{"formula": "MgGaAlSe3Te", "sg": "P1", "xc": "N12", "V/N [Å^3/atom]": 26.7}
{"formula": "Pt2S6Te", "sg": "P-31m", "xc": "r2SCAN+rVV10", "electronic density of states at the Fermi level N(E_F) [per eV per atom]": 0.074}
{"formula": "NaScBi2O6", "sg": "R3", "case": "-3% biaxial strain in the (0001) plane", "xc": "PBEsol", "remark": "doubtful", "low-frequency dielectric constant": 20.7}
{"formula": "GeTeTh", "sg": "I4/mmm", "case": "hole transport", "xc": "HSE06 + SOC", "thermopower S with 1e+18 carriers/cm³ at 600 K [μV K⁻¹]": -10, "thermopower S with 1e+21 carriers/cm³ at 600 K [μV K⁻¹]": 52}
{"formula": "NiAs-type ScTe", "xc": "r2SCAN", "unit cell dimension a [Å]": 4.144, "c lattice constant [Å]": 6.925, "density ρ [g cm⁻³]": 5.564, "avg. NN distance r_NN [Å]": 2.953, "d_min(Sc–first shell) [Å]": 2.953, "longest Sc bond length in the first coordination shell [Å]": 2.953, "experimental value": "a = 4.12, c = 6.748 Å (NiAs type), density 5.65 g/cm³ (hexagonal, 298 K)"}
{"formula": "LiMg2RuH7", "sg": "P63/mmc", "case": "Li on Mg's site, in equilibrium with the phases into which the crystal would decompose", "xc": "r2SCAN with HSE06 band edges", "formation energy (E_F = E_g/2) [eV]": 0.95}
{"formula": "calcium magnesium phosphide (Ca2MgP2)", "sg": "Cmc21", "xc": "r2SCAN", "RMS atomic displacement (Ca, a axis, 298 K) [Å]": 0.097, "root-mean-square displacement of calcium atoms along b at 298 K [Å]": 0.105, "square root of the c-axis mean-square displacement (MSD) of Ca at 298 K [Å]": 0.106, "RMS atomic displacement (Mg, a axis, 298 K) [Å]": 0.086, "root-mean-square displacement of magnesium atoms along b at 298 K [Å]": 0.095, "square root of the c-axis mean-square displacement (MSD) of Mg at 298 K [Å]": 0.103}
{"formula": "cesium yttrium tin chloride (CsYSnCl6)", "sg": "P312", "xc": "HSE06", "theoretical energy gap [eV]": 4.82}
{"formula": "CaCu5-type Fe5Y", "sg": "P6/mmm", "xc": "r2SCAN", "B_0 [GPa]": 119}
{"formula": "SrCaNi3 intermetallic", "sg": "P3m1", "xc": "r2SCAN+rVV10", "B_0 [GPa]": 44}
{"formula": "cadmium beryllium oxide (Cd3BeO4)", "sg": "Pmn21", "xc": "r2SCAN", "electron DOS effective mass [m₀]": 0.20, "conduction band effective density of states N_c at 300 K [cm⁻³]": 2.2e+18, "energy of the next conduction band above the lowest one [eV]": 3.41, "hole effective mass m_h* [m₀]": 1.6, "density of states effective mass of holes [m₀]": 1.8, "valence-band effective DOS at 300 K [cm⁻³]": 6e+19}
{"formula": "hafnium beryllium carbide (Hf3Be2C4)", "sg": "Pnnm", "xc": "r2SCAN", "density ρ [g cm⁻³]": 9.93, "E_compound − E_competing phases [meV atom⁻¹]": 268, "cohesive energy of the solid [eV/atom]": 6.93, "DOS at E_F [per eV per atom]": 0.02}
{"formula": "MgZrZn3", "sg": "Cmcm", "xc": "r2SCAN", "L*": 81, "CIELAB a*": 0.00, "CIELAB b*": -1, "C*": 1}
{"formula": "WNi2Cu intermetallic", "sg": "P4/mmm", "xc": "r2SCAN", "W-site V_zz [×10²¹ V/m²]": 4.53, "EFG asymmetry parameter η at the W site": 0.00, "Ni-site V_zz [×10²¹ V/m²]": -0.22, "EFG asymmetry parameter η at the Ni site": 0.00, "magnitude of the Ni quadrupole coupling constant [MHz]": 0.871, "highest-frequency Ni NQR line [MHz]": 0.436}
{"formula": "Ti5Mn4Rh intermetallic", "sg": "P4/mmm", "xc": "r2SCAN", "V/N [Å^3/atom]": 13.7}
{"formula": "CaAl2Te4", "sg": "P4/nbm", "xc": "r2SCAN+rVV10", "one-dimensional rms displacement of Ca atoms at 298 K [Å]": 0.148, "one-dimensional rms displacement of Al atoms at 298 K [Å]": 0.112, "one-dimensional rms displacement of Te atoms at 298 K [Å]": 0.114}
{"formula": "MnFe intermetallic", "sg": "Cmmm", "case": "+2.4% biaxial strain in the (010) plane, other dimensions held", "xc": "MEAM (force field)", "energy relative to the unstrained structure [meV atom⁻¹]": 12.75, "mean in-plane normal stress in the tension-positive convention [GPa]": 6.606}
{"formula": "Ba2GeP2", "sg": "P21/c", "case": "hole transport", "xc": "HSE06 + SOC", "(PF/τ)_max (300 K) [×10¹⁰ W/(m K² s)]": 8.2, "(PF/τ)_max (600 K) [×10¹⁰ W/(m K² s)]": 19, "(PF/τ)_max (900 K) [×10¹⁰ W/(m K² s)]": 22}
{"formula": "FH4LiNO3P", "sg": "P21/c", "xc": "r2SCAN+rVV10", "lithium phonon band centre [cm⁻¹]": 441, "phosphorus phonon band centre [cm⁻¹]": 636, "oxygen phonon band centre [cm⁻¹]": 497, "nitrogen phonon band centre [cm⁻¹]": 628, "hydrogen phonon band centre [cm⁻¹]": 1739, "fluorine phonon band centre [cm⁻¹]": 340}
{"formula": "TiTaB2", "sg": "Amm2", "xc": "OFR2", "V/N [Å^3/atom]": 10.8}
{"formula": "Pt10CoNi", "sg": "P2/m", "xc": "r2SCAN+rVV10", "remark": "not the ground state", "D(E) averaged from about 0.4 eV below to about 0.4 eV above E_F [states/eV per atom]": 0.892, "spin polarisation in the vicinity of the Fermi level [%]": -20.08, "highest spin moment of any atom [μ_B]": 2.403}
{"formula": "C6H5I2N", "sg": "P212121", "case": "+1% biaxial strain in the (010) plane", "xc": "r2SCAN+D3(BJ)-ATM", "V/N [Å^3/atom]": 14.7, "experimental value": "unstrained C6H5I2N (P212121): volume 14.58 Å³/atom (200 K, diffraction)"}
{"formula": "lithium tin vanadium oxide (Li4SnVO6)", "sg": "C2", "xc": "r2SCAN+U", "Curie-Weiss temperature θ_CW [K]": 11}
{"formula": "calcium yttrium carbide (CaYC4)", "sg": "Cmmm", "xc": "HSE06", "wavenumber of the lowest-lying optical phonon at the Brillouin zone centre (negative if imaginary) [cm⁻¹]": 100.6}
{"formula": "strontium calcium cobalt nitride (SrCaCoN2)", "sg": "C2/m", "xc": "r2SCAN", "remark": "without scattering by spins", "κ_L along a at 300 K (BTE, r2SCAN) [W/(m K)]": 5.03, "κ_ph(300 K) parallel to b from the Peierls–Boltzmann equation at the r²SCAN level [W/(m K)]": 7.15, "c-axis phonon thermal conductivity κ_ph at T = 300 K (Boltzmann transport equation, r²SCAN meta-GGA) [W/(m K)]": 5.53, "lattice contribution to the thermal conductivity at 300 K (directional average, single isotope per element, r2SCAN + BTE) [W/(m K)]": 6.74, "phonon thermal conductivity κ_ph in the direction where it is highest, from the Boltzmann equation with r2SCAN at 300 K [W/(m K)]": 8.57}
{"formula": "β-Ga2O3", "sg": "C2/m", "case": "Be on Ga's site next to Mg on Ga's site", "xc": "HSE06", "remark": "the host may rearrange around Be_Ga–Mg_Ga(+1)", "association energy for Fermi level at the host's own trapped hole's level (energy released on pairing) [eV]": 0.58}
{"formula": "Ca5Au2In intermetallic", "sg": "I4/mcm", "xc": "r2SCAN", "remark": "metallic, and in good metals electrons carry most of the heat", "K/G": 2.19, "P-wave velocity V_P [km s⁻¹]": 3.46, "transverse speed of sound [km s⁻¹]": 1.84, "Debye velocity [km s⁻¹]": 2.06, "Debye temperature T_D [K]": 199, "minimum lattice thermal conductivity [W/(m K)]": 0.42}
{"formula": "CaY5 intermetallic", "sg": "Amm2", "xc": "r2SCAN", "electron population outside the atomic regions per formula unit": 0.07}
{"formula": "thallium copper oxide (TlCu2O4)", "sg": "C2/c", "xc": "r2SCAN shifted to the HSE06 gap", "long-wavelength refractive index": 2.92, "high-frequency dielectric constant": 8.55, "n(589 nm)": 3.02, "birefringence Δn at long wavelengths": 0.594, "Δn at 589 nm": 0.924, "photon energy hν at the 1 per micron onset of direct absorption [eV]": 1.79}
{"formula": "C2H8ClNS", "sg": "P21/c", "xc": "r2SCAN+rVV10", "m_e* (4° from [001]) [m₀]": 1.3, "effective mass of electrons along the crystallographic b axis [m₀]": 3.0, "electron mass in a direction 4° away from the perpendicular to the b–c plane [m₀]": 5.0}
{"formula": "cadmium manganese indium bromide (CdMnInBr5)", "sg": "C2/c", "xc": "r2SCAN+U+rVV10", "minimum manganese–bromine bond distance d_min [Å]": 2.50, "minimum cadmium–bromine bond distance d_min [Å]": 2.67, "minimum indium–bromine bond distance d_min [Å]": 3.20}
{"formula": "beta-I2Zr", "xc": "r2SCAN + SOC", "remark": "The undoped crystal's own electrons and holes change the coefficient by 10 μV/K or more up to 10¹⁸ per cm³ at 300 K, up to 10²⁰ at 600 K and up to 10²⁰ at 900 K, and the second set's often at heavier doping and lower temperature too. Those values, of which some even have their sign reversed, hang on the gap, and on giving electrons and holes the same relaxation time. r2SCAN usually makes a gap too narrow. HSE06 gives these bands a gap of 0.65 eV", "undoped Seebeck coefficient α at 300 K (scattering rate ∝ DOS) [μV K⁻¹]": 369, "undoped Seebeck coefficient α at 600 K (scattering rate ∝ DOS) [μV K⁻¹]": 158, "undoped Seebeck coefficient α at 900 K (scattering rate ∝ DOS) [μV K⁻¹]": 52}